Computed values

1. ScRu$_{2}$Si$_{2}$ in I4/mmm, tetragonal: PBEsol, quasi-harmonic to first order, at constant pressure, with the electrons' part, if any PBEsol specific heat at constant pressure at 300 K 111.5 J/(mol K)
2. Ga$_{3}$Al$_{2}$SiSb$_{4}$ in P1, triclinic: PBEsol, quasi-harmonic to first order, at constant pressure, with the electrons' part, if any PBEsol specific heat at constant pressure at 300 K 235 J/(mol K)
3. K$_{4}$Li$_{4}$TeS$_{3}$ in I4mm, tetragonal: PET-OMAD-S (machine-learned potential) isotropically averaged linear thermal expansion coefficient (TEC) at 300 K 29.00 ×10⁻⁶ K⁻¹, Grüneisen γ(300 K) 1.315, heat capacity at constant pressure (300 K) 284.6 J/(mol K), 298.15 K entropy 389.0 J/(mol K)
4. K$_{2}$HgO$_{2}$ in I4/mmm, tetragonal: PET-OMAD-S (machine-learned potential) lowest ω$_{opt}$(Γ) (< 0 if imaginary) 83.30 cm⁻¹, isotropically averaged linear thermal expansion coefficient (TEC) at 300 K 29.90 ×10⁻⁶ K⁻¹, α$_{⊥c}$(300 K) 38.23 ×10⁻⁶ K⁻¹, c-axis coefficient of thermal expansion (CTE) at 300 K 13.24 ×10⁻⁶ K⁻¹, Grüneisen γ(300 K) 1.449, heat capacity at constant pressure (300 K) 116.35 J/(mol K)
5. cubic KTaO$_{3}$: PBEsol, harmonic PBEsol first phonon gap edge ratio (upper/lower, 1 if gapless) 1.05, PBEsol zero-point energy 58.1 meV per atom, vibrational entropy at 298 K (PBEsol) 111.0 J/(mol K)
6. Cu3SbTe4 in I-42m: PET-OMAD, harmonic (on a structure that the potential relaxed and DFT didn't) first phononic band gap edge ratio from a machine-learned interatomic potential (upper/lower, 1 when there is no gap) 1, E$_{ZP}$ (ML potential) 22.3 meV per atom, S$_{vib}$ (298 K, MLIP) 342.4 J/(mol K), harmonic vibrational heat capacity at T = 298 K using a machine-learning force field (MLFF) 192.8 J/(mol K)
7. clausthalite (PbSe), at 2 GPa: DFT-PBE isotropically averaged linear thermal expansion coefficient (TEC) at 300 K 17.04 ×10⁻⁶ K⁻¹, Grüneisen γ(300 K) 2.010, heat capacity at constant pressure (300 K) 50.62 J/(mol K), 298.15 K entropy 100.36 J/(mol K) [experimental value: PbSe (Fm-3m) at ambient pressure: Grüneisen parameter = 2 (powder, 298 K, thermodynamic), heat capacity = 50.2 J/(mol K) (298.15 K, evaluated compilation); PbSe (NaCl type, Fm-3m) at ambient pressure: standard entropy = 24.5 cal/(mol K) (298 K); PbSe (cubic, Fm-3m) at ambient pressure: linear thermal expansion coefficient = 19.4 10⁻⁶/K (300 K)]
8. defect chalcopyrite CdGa$_{2}$Se$_{4}$: DFT-PBEsol lowest ω$_{opt}$(Γ) (< 0 if imaginary) 63.60 cm⁻¹, isotropically averaged linear thermal expansion coefficient (TEC) at 300 K 8.836 ×10⁻⁶ K⁻¹, Grüneisen γ(300 K) 0.624, heat capacity at constant pressure (300 K) 166.67 J/(mol K), 298.15 K entropy 266.70 J/(mol K) [experimental value: linear thermal expansion coefficient = 14 10⁻⁶/K (along a, 300 to 873 K)]
9. tetragonal YPO$_{4}$: DFT-PBEsol 298.15 K entropy 93.72 J/(mol K) [experimental value: standard entropy = 93.84 J/(mol K) (298.15 K, experimental value quoted from Gavrichev et al. 2010)]
10. Ga4SnTeSe3 in Pnma: a learned potential, harmonic, on a structure that the potential relaxed and DFT didn't first phononic band gap edge ratio from a machine-learned interatomic potential (upper/lower, 1 when there is no gap) 1.06, E$_{ZP}$ (ML potential) 28.3 meV per atom, S$_{vib}$ (298 K, MLIP) 333.0 J/(mol K)
11. B11 ZrAg in P4/nmm, tetragonal: DFT-PBEsol lowest ω$_{opt}$(Γ) (< 0 if imaginary) 128.7 cm⁻¹, isotropically averaged linear thermal expansion coefficient (TEC) at 300 K 9.690 ×10⁻⁶ K⁻¹, Grüneisen γ(300 K) 1.690, heat capacity at constant pressure (300 K) 49.46 J/(mol K), 298.15 K entropy 75.74 J/(mol K)
12. antiperovskite Sc3BIn in Pm-3m: PET-OMAD-S (machine-learned potential) lowest ω$_{opt}$(Γ) (< 0 if imaginary) 108.2 cm⁻¹, isotropically averaged linear thermal expansion coefficient (TEC) at 300 K 6.307 ×10⁻⁶ K⁻¹, Grüneisen γ(300 K) 0.760, heat capacity at constant pressure (300 K) 112.70 J/(mol K), 298.15 K entropy 157.70 J/(mol K)
13. BaAlSiH in P3m1, trigonal: PET-OMAD-S (machine-learned potential) isotropically averaged linear thermal expansion coefficient (TEC) at 300 K 13.09 ×10⁻⁶ K⁻¹, Grüneisen γ(300 K) 1.208, heat capacity at constant pressure (300 K) 75.00 J/(mol K), 298.15 K entropy 97.08 J/(mol K)
14. gamma-MoC in P$\bar{6}$m2, hexagonal, at 2.5 GPa: DFT-PBEsol lowest ω$_{opt}$(Γ) (< 0 if imaginary) 554.9 cm⁻¹, isotropically averaged linear thermal expansion coefficient (TEC) at 300 K 3.604 ×10⁻⁶ K⁻¹, α$_{⊥c}$(300 K) 3.752 ×10⁻⁶ K⁻¹, c-axis coefficient of thermal expansion (CTE) at 300 K 3.309 ×10⁻⁶ K⁻¹, Grüneisen γ(300 K) 1.457, heat capacity at constant pressure (300 K) 34.58 J/(mol K) [experimental value: MoC (hexagonal) at ambient pressure: linear thermal expansion coefficient = 5.76 10⁻⁶/K; MoC (phase not stated) at ambient pressure: heat capacity = 30.9 J/(mol K) (298.15 K)]
15. Zr$_{2}$Rh in P6$_{2}$22, hexagonal: a learned potential, harmonic, at constant volume, on a structure that the potential relaxed and DFT didn't harmonic vibrational heat capacity at T = 298 K using a machine-learning force field (MLFF) 72.3 J/(mol K)
16. Ga$_{2}$NP in P$\bar{4}$m2, tetragonal: PET-OMAD-S (machine-learned potential) 298.15 K entropy 89.12 J/(mol K)